Simulation summary

At the r²SCAN level, Li5B4 (P-3m1) shows a magnetic moment of 0.00 μB per atom.

At the r²SCAN level, SnPdBa2 (P2_1/m) shows a magnetic moment of 0.00 μB per atom.

According to r²SCAN, IrRuO4 (Cmmm) has a magnetic moment of 0.00 μB per atom.

According to r²SCAN+rVV10, Nb3S2 (I4/mmm) has a magnetic moment of 0.00 μB per atom.

According to r²SCAN+U, NiBeGe2O6 (C2/c) has a magnetic moment of 0.00 μB per atom.

According to r²SCAN+U+rVV10, MnTl2KBr6 (P-1) has a magnetic moment of 0.40 μB per atom.

According to MVS, MnCuGdGe2 (I-4m2) (ε_biax = -3.6% in the (100) plane, all other strains zero) has a magnetic moment of 2.16 μB per atom.

According to LDA, Au2Co7 (P-31m) (in the Pd7Au2 lattice) has a magnetic moment of 1.39 μB per atom.

As measured, unstrained Sr3Cr2O8 (monoclinic, orbitally ordered, C2/c) has a saturation moment per atom of 0.1515 μB (single crystal, in a saturating field, 1.5 K, pulsed high-field magnetisation). According to GGA-PBEsol, Sr3Cr2O8 (R-3m) (+0.75% uniaxial strain along [0001]) has a magnetic moment of 0.15 μB per atom.

According to r²SCAN+rVV10, K3Ge(OH)S3·H2O (P-1) has a magnetic moment of 0.00 μB per atom.

According to vdW-DF-cx, rhombohedral diarsenic tritelluride has a magnetic moment of 0.00 μB per atom.

According to r²SCAN, ordered In1.5Ga0.5O3 (R3) has a magnetic moment of 0.00 μB per atom.

According to r²SCAN, titanium(III) nitride has a magnetic moment of 0.00 μB per atom.

According to r²SCAN+U, CoSnO3 (R-3) has a magnetic moment of 0.00 μB per atom.

At the HISS level, Gd2BaSe3 (C2/m) shows a magnetic moment of 0.00 μB per atom.

At the r²SCAN+U level, Ir2CuBa4O9 (P1) shows a magnetic moment of 0.06 μB per atom.

At the r²SCAN+rVV10 level, FrCuNpTe3 (Cmcm) shows a magnetic moment of 0.00 μB per atom.

At the r²SCAN+rVV10 level, NpFr2Br6 (Fm-3m) shows a magnetic moment of 0.00 μB per atom.

At the r²SCAN+U level, TlSr2FeO5 (Cmc21) shows a magnetic moment of 0.00 μB per atom.

According to r²SCAN+rVV10, Al5As3Se3 (Pmm2) has a magnetic moment of 0.00 μB per atom.

According to r²SCAN+U, Ta2NiCa2O8 (C2/c) has a magnetic moment of 0.15 μB per atom.

At the r²SCAN level, Pd12Fe3Cr (P4/mmm) shows a magnetic moment of 0.62 μB per atom.

According to r²SCAN+SOC, Ta2MnAu9 (P4/mmm) has a magnetic moment of 0.37 μB per atom.

At the LDA level, InNi2U2 (P4/mbm) (+1.6% (001) biaxial strain) shows a magnetic moment of 0.41 μB per atom.